DFT results

Within M05-2X, Sc3AlN4 (Cmmm, #65) (-0.5% (001) biaxial strain) is found to have a calculated band gap of 4.13 eV.
ScAsS (Pnma) was studied in r2SCAN, where its calculated band gap equals 0.00 eV.
Within optB88-vdW, β-cristobalite SiO2 (I-42d) (+2% uniaxial strain along [110], other dimensions held) is found to have a calculated band gap of 6.13 eV. Measurements on unstrained SiO2 (amorphous, fused silica) find a band gap of 9.0 eV (298 K).
Within HSE06, CaZnPBr (R-3m) is found to have a calculated band gap of 2.15 eV.
Fe3InSnS2 (R-3m) was studied in HSE06, where its calculated band gap equals 0.00 eV.
Within HSE06, CsRbLiInH6 (P3m1, #156) (+1.6% (0001) biaxial strain) is found to have a calculated band gap of 2.54 eV.
Sc5HfN5 (C2/m, #12) was studied in HSE06, where its calculated band gap equals 0.00 eV.
zincblende MgSe was studied in GLLB-SC, where its calculated band gap equals 5.02 eV. In the lab, it shows a band gap of 4.05 eV (zinc blende, 300 K).
In5Br4I (C2/m) (+1.2% shear strain between [001] and [010]) was studied in PBEsol, where its calculated band gap equals 0.76 eV.
Bi2Ti2O7 (Fd-3m, #227) was studied in GW (G0W0@r2SCAN), where its calculated band gap equals 4.08 eV. Experimentally, it has a band gap of 2.8 eV (pyrochlore, approximate).
PbCu2O2 (C2/c) (on the r2SCAN structure) was studied in HSE06, where its calculated band gap equals 1.59 eV. Experimentally, PbCu2O2 (C2/c) has a band gap of 1.7 eV (powder, optical measurement).
Within r2SCANh, CaSnS2 (Imma) is found to have a calculated band gap of 0.45 eV.
Within r2SCAN, Tb18CuAl5 (P-62m, #189) (remark: 4f levels left out) is found to have a calculated band gap of 0.00 eV.
Gd5Lu3O12 (I212121, #24) was studied in HSE06, where its calculated band gap equals 5.04 eV.
Within HSE06, TaReTe4 (Amm2, #38) is found to have a calculated band gap of 0.00 eV.
Rh2O3 (R-3c, #167) (geometry: r2SCAN) was studied in PBE0, where its calculated band gap equals 3.31 eV. In experiments on it, the band gap is 1.4 eV (I).
Within PBE0, Ba2YInTe5 (Cmc21, #36) (using the r2SCAN-rVV10 relaxed structure) is found to have a calculated band gap of 2.02 eV. As measured, it has a band gap of 1.36 eV (powder, diffuse reflectance).
K2Pt(IO3)6 (R-3, #148) was studied in GW (G0W0@r2SCAN), where its calculated band gap equals 4.51 eV.
Within PBEsol, Nb2MnSe4 (C2/m, #12) (antiferromagnetic order between adjacent (010) planes) is found to have a calculated band gap of 0.00 eV.
Within r2SCAN+rVV10, C18H12Lu2O14 (P-1, #2) is found to have a calculated band gap of 3.29 eV.
A (1 0 0) slab of CdC4N2H4Cl2 (C2/m, #12) (11.5 Å thick layer) was studied in PBEsol, where its calculated band gap equals 2.32 eV.
Within HSE06, Rb3LiZn2Mo4O16 (I-42d, #122) is found to have a calculated band gap of 5.67 eV.
BaCr2O4 (Pmmn) was studied in HSE06, where its calculated band gap equals 3.77 eV.
Cu2ZnGeSe2S2 (Pmn21, #31) was studied in HSE06, where its calculated band gap equals 1.45 eV. In experiments on Cu2ZnGeSe2S2 (alloy, I-4), the band gap is 1.69 eV (film, external quantum efficiency edge).